PtOsNp (space group Cm) | PBE | volume: 18 Å³ per atom
rock-salt sodium iodide | PBEsol | volume: 33 Å³ per atom [experiment: volume = 33.90 Å³/atom (diffraction)]
Nb2Sc3Si4 (space group P2_1/c) | r2SCAN | volume: 17 Å³ per atom
rubidium aluminate (RbAlO2) (space group Fd-3m) | r2SCAN | volume: 16 Å³ per atom [experiment: volume = 15.47 Å³/atom (diffraction)]
Pt3Zr3Sb4 (space group I-43d) | r2SCAN | volume: 21 Å³ per atom
Si3Cl4F4 (space group Cc) | r²SCAN+rVV10 | volume: 22 Å³ per atom
Bi2PoTe2 (space group R-3m) | r²SCAN+rVV10 | volume: 36 Å³ per atom
B2 RuSc, ε_biax = +1% in the (001) plane | PBE | volume: 17 Å³ per atom [experiment: unstrained RuSc (Pm-3m): volume = 16.43 Å³/atom (diffraction)]
IrRuWTi (space group P4mm) | PBEsol | volume: 15 Å³ per atom
BaTl4SI4 (space group I4/mmm) | r2SCAN | volume: 41 Å³ per atom
Pt2SmSi2 (space group I4/mmm) | r2SCAN | volume: 17 Å³ per atom
CsReO4 (space group Pnma) | r2SCAN | volume: 21 Å³ per atom